Computed values

DFT-r2SCAN gives PdGeO3 (Pmma, no. 51) an electronic permittivity of 4.71.
DFT-r2SCAN predicts that LuRu2 (Fd-3m, no. 227) (remark: the magnetic order is undecided) has a largest atomic moment of 0.22 μB, a magnetisation of 0.08 T, a size of the spin polarisation at Fermi level of 41 % and a lead of parallel spins over the best other order of 3 meV per magnetic atom.
DFT-r2SCAN predicts that NiV2Se4 (C2/m, no. 12) has a largest atomic moment of 1.85 μB.
DFT-r2SCAN gives half-Heusler TiPtSb a density of 9.99 g/cm³, a cohesive energy of 5.04 eV/atom and a states at Fermi level of 0.95 per eV per atom.
DFT-PBEsol predicts that CsCl-type SrCd (applied [001]–[110] shear of +1.12%) has an electron-phonon coupling constant λ of 0.342 and an electrons' mean free path at 300 K of 7.923 nm.
DFT-r2SCAN gives RbTaMoO6 (P1, no. 1) an energy of formation of -2.6 eV/atom.
r2SCAN+rVV10 gives BaBeSi2Te6 (I4/mcm) a net moment of 0.0 μB/atom.
DFT-r2SCAN gives MoFeP (Pnma) an energy of formation of -0.5 eV/atom.
r2SCAN+rVV10 gives TlAgCdSe2 (Pnma) a density of 7.60 g/cm³, an energy above competing phases of 33 meV/atom and a cohesive energy of 2.89 eV/atom.
r2SCAN+rVV10 predicts that CsAuBr3 (Pm-3m) has a net moment of 0.0 μB/atom.
r2SCAN+rVV10 predicts that Tl3InMo2O8 (P1, no. 1) has a density of 6.68 g/cm³ and a cohesive energy of 4.83 eV/atom.
DFT-r2SCAN gives Y2Ru2Al (Immm, no. 71) a volume of 20 Å³/atom.
linear response in PBEsol gives LiCu2Si (Fm-3m) an electron-phonon coupling λ of 0.27.
r2SCAN+rVV10 gives PtBr4 (P2/c) a net moment of 0.0 μB/atom.
DFT-PBEsol gives Ge3Si3N8 (P-6) (-2.25% biaxial strain in the (0001) plane, other dimensions held) a mean electron mass of 0.39 m_e.
In experiments on HfH2 (I4/mmm), the volume is 8.77 Å³/atom (diffraction). DFT-r2SCAN predicts that tetragonal hafnium(II) hydride has a volume of 9 Å³/atom.
GW (G0W0 from r2SCAN) gives rhombohedral caesium germanium chloride (start: r²SCAN) a calculated band gap of 3.4 eV.
PW91 gives TiSiC2 (R3m, no. 160) a calculated band gap of 1.3 eV.
DFT-r2SCAN gives Cs3CuO3 (P-62m) a calculated band gap of 1.1 eV.
G0W0 with spin-orbit coupling predicts that SrCd2Sb2 (P-3m1, no. 164) has a calculated band gap of 0.4 eV.
DFT-PBEsol gives Ga2Cu (P-3m1, no. 164) a bulk modulus of 93 GPa.
r2SCAN+rVV10 predicts that Na2CdSnO4 (Pmn21, no. 31) has a volume of 16 Å³/atom.
r2SCAN+rVV10 predicts that K3Ac2Te4I (P21/m, no. 11) has a density of 4.13 g/cm³ and a cohesive energy of 3.84 eV/atom.
DFT (LDA) predicts that Ta2Ag (P-3m1, no. 164) has an energy of formation of 0.4 eV/atom.
DFT-PBE gives HfWN (P3m1, no. 156) an energy of formation of -0.7 eV/atom.
DFT-r2SCAN predicts that Ag3PbP7 (P21/m, no. 11) has a hole mass (harmonic mean over directions) of 0.575 m_e.
DFT-r2SCAN predicts that Y2MnFe3S6 (C2/m, no. 12) has a volume of 18 Å³/atom.
DFT-r2SCAN gives Zr3TiPb2C2 (P3m1, no. 156) a phonon-limited resistivity at 300 K along the best direction in r2SCAN of 15.47 μΩ cm.
DFT-r2SCAN predicts that beta-V2O5 (P21/m) has a net moment of 0.0 μB/atom.
r2SCAN+rVV10 predicts that BaFe2Te3 (Pm, no. 6) has a density of 5.82 g/cm³, an energy above competing phases of 27 meV/atom and a cohesive energy of 4.01 eV/atom.
r2SCAN+rVV10 gives LiTaMoO6 (P42nm, no. 102) a density of 6.36 g/cm³, an energy above competing phases of 56 meV/atom and a cohesive energy of 6.21 eV/atom.
PBEsol+DMFT at 600 K with a fixed double counting predicts that Fe3BN3 (P4mm, no. 99) (double counting: fixed, kelvin: 600) has a magnetic ions' share of the states at the poorer edge of the gap by DMFT, taken as 0 if there is no gap or a wide band sets it of 0.0 % and a mean lasting moment of the Fe atoms by DMFT of 3.0 μB.